Calculations on barium tartrate (P2_1/c) with HSE yield a theoretical band-gap energy of 6.36 eV.
Calculations on Sc2BaGe3O10 (P2_1/m) with HSE yield a theoretical band-gap energy of 5.67 eV.
With HSE, we obtain for Zn2Cd2NaP3 (R-3m) a theoretical band-gap energy of 1.06 eV.
With HSE, we obtain for Fe2Ge3O8 (P4_332) a theoretical band-gap energy of 2.52 eV.
With r²SCAN, we obtain for TcCrSrO6 (P312) a theoretical band-gap energy of 0.00 eV.
With HSE, we obtain for Al4NP2As (P3m1) (lattice fixed to that of Ga4NP2As) a theoretical band-gap energy of 0.47 eV.
Calculations on TaSnF7 (P2_1/m) with HSE yield a theoretical band-gap energy of 5.58 eV.
With r²SCAN, we obtain for NiPdGe2 (P2_1/m) (ε = -3.6% along [001], all other strain components zero) a theoretical band-gap energy of 0.00 eV.
With HSE, we obtain for AlNiNb (I4mm) a theoretical band-gap energy of 0.00 eV.
Calculations on Fe4HfGe2 (P4_2/mnm) with r²SCAN yield a theoretical band-gap energy of 0.00 eV.
With HSE, we obtain for TlSi3BO8 (P-1) a theoretical band-gap energy of 5.74 eV.
Calculations on La2Sc3P4As (Imm2) (+2.4% biaxial strain in the (010) plane) with HSE yield a theoretical band-gap energy of 0.00 eV.
Calculations on Te8S (C2) with HSE yield a theoretical band-gap energy of 1.09 eV.
With HSE, we obtain for sinoite (disilicon dinitride oxide) a theoretical band-gap energy of 6.61 eV.
With MS-PBEl, we obtain for MAX-phase GaV2C ((0001) biaxial strain, ε∥ = +3%, ε⊥ = 0) a theoretical band-gap energy of 0.00 eV.
Calculations on Be2GeSiAs4 (C2) with HSE06 with spin-orbit coupling yield a theoretical band-gap energy of 1.42 eV.
Calculations on MnNi2CuN (P4/mmm) with HSE (remark: not the ground state) yield a theoretical band-gap energy of 0.00 eV.
Calculations on K2Ni2TeO6 (C2/m) with HSE yield a theoretical band-gap energy of 4.19 eV.
Calculations on Co3NiSi8 (Pm-3m) (+3% biaxial strain in the (110) plane) with GGA-PBEsol yield a theoretical band-gap energy of 0.00 eV.
With HSE, we obtain for GaNiLa3S7 (P6_3) a theoretical band-gap energy of 2.93 eV.
With HSE12s, we obtain for cubic antiperovskite Ca3GeO (Pm-3m) a theoretical band-gap energy of 0.51 eV. As measured, Ca3GeO (Imma) has a band gap of 0.8 eV (powder, diffuse reflectance).
Calculations on Ir5WTi3Ta3 (Cmm2) with HSE yield a theoretical band-gap energy of 0.00 eV.
With HSE, we obtain for AuAg5F6 (C2/m) a theoretical band-gap energy of 1.77 eV.
Calculations on CuKCl2 (R-3m) ((0001) biaxial strain, ε∥ = +2%, ε⊥ = 0) with rSCAN yield a theoretical band-gap energy of 3.38 eV.
With HSEsol, we obtain for dolomite-type MgCdC2O6 a theoretical band-gap energy of 5.69 eV.
With HSE, we obtain for Mg2InSc3Cu6 (Immm) a theoretical band-gap energy of 0.00 eV.
Calculations on RhAuCs2F6 (Fm-3m) with PBEsol+DMFT yield a theoretical band-gap energy of 1.29 eV.
Calculations on Sn5Sr3S12 (Ia-3d) with HSE yield a theoretical band-gap energy of 0.00 eV.
Calculations on SnSr6SiNF (F-43m) with GW (G0W0 from r2SCAN) yield a theoretical band-gap energy of 0.45 eV.
With ωB97X, we obtain for PdRb2F3Cl (Amm2) (applied [001]–[010] shear of +6.75%) a theoretical band-gap energy of 8.99 eV.
Calculations on Cu15Cd8InSi8Te8S24 (P1) with r2SCANh yield a theoretical band-gap energy of 1.43 eV.
Calculations on Pd9Mg2La (P4/mmm) with r²SCAN yield a theoretical band-gap energy of 0.00 eV.